First-principles data

compound, symmetry, system, method, remark, cell volume per atom [Å^3/atom], lab value
AuMn3Nb2, "P6_3/mmc, #194", -, HISS, doubtful: it relaxed to a cell whose proportions differ from the given one's by over 8%, 14, -
Hg4SSeTe2, "C2/m, #12", -, r2SCAN, -, 25, -
Na5SiO3N, "P2_1/m, #11", -, r2SCAN, -, 13, -
SrGa2B2O7, R32, -, PBEsol, -, 15, SrGa2B2O7 (Cmcm): volume 11.67 Å³/atom (diffraction)
SnNi2Zr2, "P4/mbm, #127", -, r2SCAN, -, 17, volume 17.05 Å³/atom (diffraction)
Al4CuCo3, "P2/m, #10", -, PBEsol, -, 12, -
InZnCu2Se4, "I-42m, #121", -, r2SCAN, -, 23, -
SnCu3Pd12, "P4/mmm, #123", -, r2SCAN, -, 15, -
MgSrSbCl, "R-3m, #166", -, r²SCAN+rVV10, -, 29, -
Zn2LiNaK2Te4, "C222, #21", -, PET-OMAD-S (machine-learned potential), -, 29, -
SnPdSeS2, "C2/m, #12", -, r²SCAN+rVV10, -, 24, -
OsAc3, "P6_322, #182", -, r2SCAN, -, 40, -
TiWNbC3, "Amm2, #38", -, LAK, -, 11, -
PbCl2F, "I4/mmm, #139", -, MS-PBEl, -, 33, -
Ga2PtRhCa, "I-4m2, #119", -, r2SCAN, -, 18, -
InSbSe, "P-3m1, #164", -, r²SCANh, -, 33, -
ordered In0.125Ga0.875As, "F-43m, #216", -, r²SCAN+rVV10, -, 23, -
HgZn2CoMg2, "C2/m, #12", -, r²SCAN+rVV10, -, 16, -
Ni4Pt, "I4/m, #87", +1.6% (001) biaxial strain, MEAM (force field), -, 12, -
C10H12Cl2CuN4O2, "P-1, #2", -, r²SCAN+rVV10, -, 10, -
K2TeF2Cl4, "I4/mmm, #139", -, TPSS, -, 28, -
Ru3V, "P6_3/mmc, #194", -, HSEsol+SOC, -, 13, -
InTaO, P21/m, -, r2SCAN, -, 18, -
delafossite AlCuO2, "R-3m, #166", +1% (10-10) biaxial strain, PBEsol, -, 10, unstrained AlCuO2 (R-3m): volume 10.04 Å³/atom (diffraction)
AgGaSe2O8, "C2/m, #12", -, r2SCAN, -, 13, -
CuTh2Si3, "P-6m2, #187", -, r2SCAN, -, 20, -
Pt2CoFe, "Cmmm, #65", -, r2SCAN, -, 14, -
Pd3Sn7, Im-3m, -, r2SCAN, -, 23, -
In3Mg9Sr, "C2/m, #12", -, r2SCAN, -, 24, -
TlCo2Te2, Cmmm, -, r2SCAN, -, 25, -
InPt9Pd2, "P4/mmm, #123", -, r2SCAN, -, 15, -
rhombohedral BaBiO3, R-3, -, r2SCAN, -, 17, volume 16.58 Å³/atom (diffraction)